Simulation summary

| formula | space group | case | theory | remark | result | experiment |
|---|---|---|---|---|---|---|
| ferrobustamite (CaFeSi<sub>2</sub>O<sub>6</sub>) | - | - | r2SCAN+U shifted to the HSE06 gap | - | index of refraction at 589 nm along a principal axis tilted 39° from b 1.71; real part of the refractive index at 589 nm with the electric field 34° off the a axis 1.71; n(589 nm) at 48° from c 1.72 | - |
| MnTaMoO<sub>6</sub> | P4<sub>2</sub>nm, tetragonal | - | HSE06 hybrid DFT | - | theoretical lowest direct bandgap 1.90 eV | - |
| SrZn2Sb2 | P-3m1 | Zn vacancy, in the growth that favours it most | r2SCAN+rVV10 with HSE06 band edges | - | defect formation enthalpy with the Fermi energy at midgap 0.60 eV | - |
| R-3m RbNdS2(10-11) on P4/mmm K2PtCl4(111) | - | - | r2SCAN+rVV10 with HSE06 band edges | 4f levels left out | band offset VBM(film) − VBM(substrate) 1.24 eV; band offset CBM(film) − CBM(substrate) 1.25 eV | - |
| Y6ZnSe3S2 | C2/m | - | r2SCAN meta-GGA | - | E<sub>f</sub> -1.86 eV per atom | - |
| Pt<sub>4</sub>InSn<sub>3</sub> | P6<sub>3</sub>/mmc, hexagonal | - | r2SCAN meta-GGA | - | shear elastic modulus 44 GPa; tensile modulus 121 GPa | - |
| Pd (palladium) | - | - | MEAM (force field) | - | arithmetic mean of the Voigt and Reuss shear moduli 49.77 GPa; E<sub>Hill</sub> 137.7 GPa; total-energy difference E − E_P63/mmc -10.16 meV per atom; ν (Hill average) 0.383; polycrystalline P-wave velocity 4.673 km/s; transverse wave speed c<sub>T</sub> in a polycrystalline solid 2.035 km/s | shear modulus 43.6 GPa (fcc), Young's modulus 123 GPa (fcc), Poisson's ratio 0.39 (fcc), longitudinal speed of sound 4.68 km/s (polycrystal), transverse speed of sound 1900 m/s (fcc) |
| La3PdZn | - | (110) film, about 10 Å thick (on the ordered crystal's own axes) | r2SCAN meta-GGA | - | near-Fermi-level density of states (DOS, window half-width ≈ 0.2 eV) 0.901 states/eV per atom | - |
| MoNi<sub>5</sub>Si<sub>6</sub> | P4mm, tetragonal | - | PET-OMat-S (machine-learned potential) | without LO-TO splitting | highest phonon wavenumber at q = 0 (without LO–TO splitting) 413 1/cm | - |
| La<sub>3</sub>Pd<sub>7</sub>As<sub>4</sub> | C2/m, monoclinic | - | r2SCAN meta-GGA | - | unscreened free-electron (Drude) plasma energy 2.35 eV; minimum unscreened plasma energy over polarizations 1.54 eV; lowest plasmon energy 13.10 eV; solar energy absorption of an opaque layer 51 %; T<sub>vis</sub> of a 10 nm film 29 %; spectral extent of optical hyperbolicity 0.00 eV | - |
| GaAl2Te3 | C2/m | - | r2SCAN+rVV10 | - | E<sub>f</sub> -0.44 eV per atom | - |
| KS8 | I-4m2 | - | MACE-MPA-0 (machine-learned potential) | - | cell volume per atom 32.7 Å3/atom | - |
| LaTi<sub>6</sub>O<sub>12</sub> | Cm, monoclinic | - | r2SCAN+U | - | E<sub>f</sub> -3.29 eV per atom | - |
| MgNi<sub>5</sub>Be<sub>4</sub> | P4/mmm, tetragonal | - | r2SCAN meta-GGA | - | spin polarization P of the electric current (P < 0 for minority spin) 0.00 %; smallest principal plasma frequency 5.31 eV; maximum plasma frequency over all directions 5.70 eV; ρ × λ 11.5 10⁻¹⁶ Ω m²; ρ<sub>0λ</sub> along the optimal transport axis 10.9 10⁻¹⁶ Ω m²; ρλ figure of merit along the least favorable axis 13.0 10⁻¹⁶ Ω m² | - |
| Co<sub>3</sub>OF<sub>5</sub> | Pmn2<sub>1</sub>, orthorhombic | - | r2SCAN+U | - | E<sub>f</sub> -2.09 eV per atom | - |
| AgYScAl | F-43m, cubic | - | DFT-LDA | - | elastic stiffness constant C<sub>44</sub> 46.40 GPa; ν (Hill average) 0.345; polycrystalline P-wave velocity 4.780 km/s; transverse wave speed c<sub>T</sub> in a polycrystalline solid 2.323 km/s; Θ<sub>D</sub> (elastic) 282.9 K | - |